CaMg(SiO3)2 (C2/c, by magic-angle-spinning NMR, on a powder, for Mg) | measured | field gradient asymmetry 0.75